First-principles data

crystal, space group, case, theory, remark, result, observed
Ag2CuSn, I-4m2, -, PET-MAD-S 1.6 (machine-learned potential), doubtful: it relaxed to a cell whose proportions differ from the given one's by over 8%, formation energy 0.1 eV per atom, -
Bi2B6O9S3, P-1, -, r2SCAN+rVV10, -, mass density 4.32 g/cm^3; energy relative to competing phases 61 meV/atom; E_coh 5.88 eV per atom, -
rock-salt ScN, Fm-3m, "+2.25% biaxial strain in the (001) plane, other dimensions held", SevenNet-l3i5 (machine-learned potential), without LO-TO splitting, highest phonon wavenumber at q = 0 (without LO–TO splitting) 309 1/cm, "ScN (Fm-3m): highest zone-centre phonon 340.7 cm⁻¹ (film, spectroscopic ellipsometry)"
CsAuBrCl2, I4/mcm, -, r2SCAN+rVV10, -, formation energy -1.2 eV per atom, -
CdSO4, I-4, -, PBEsol, -, mass density 3.249 g/cm^3; average nearest-neighbor distance ⟨dNN⟩ 1.601 Å; cell parameter a 5.289 Å; Cd-site bond length averaged over the 4 nearest neighbours 2.168 Å, CdSO4 (Pmn21): density 4.691 g/cm³ (293 K)
Pd2CuAl3, P-3m1, -, "r2SCAN, for the best-conducting or the mean polarisation", -, lowest plasmon energy ħω_p (highest-conductivity or averaged polarization) 17.91 eV, -
Mn2MoO4, C2/c, -, r2SCAN+U+rVV10, -, mass density 5.29 g/cm^3; energy relative to competing phases 18 meV/atom, -
InVNAs, R3m, -, LDA, doubtful, atomic volume 16 A^3/atom, -
BaY2Se4, Pm, -, HSEsol, -, magnetization M 0.0 μ_B/atom, -
RbMnF3, P63/mmc, -, r2SCAN+U, -, mass density 4.12 g/cm^3, RbMnF3 (Pm-3m): density 4.31 g/cm³
CaWO4, I41/a, -, HSE06, -, atomic volume 13 A^3/atom, volume 13.03 Å³/atom (diffraction)
Li3H2F, P-3m1, -, DD-r2SCANH, -, "DD-r²SCANH direct–fundamental gap difference Eg,dir − Eg 0.01 eV", -